What is the ionization potential of iodine? It is 1008 kJ/mol. The measured ionization potential of xenon is 1170 kJ/mol. For cesium, the ionization potential is 376 kJ/mol. Barium's ionization potential is 503 kJ/mol. The measured ionization potential of lanthanum is 538 kJ/mol. In the gas phase, cerium has an ionization potential of 534 kJ/mol as a free atom. What is the ionization potential of praseodymium? It is 528 kJ/mol. The element neodymium has an ionization potential of 533 kJ/mol. Promethium has an ionization potential of 539 kJ/mol. The ionization potential of samarium is 545 kJ/mol.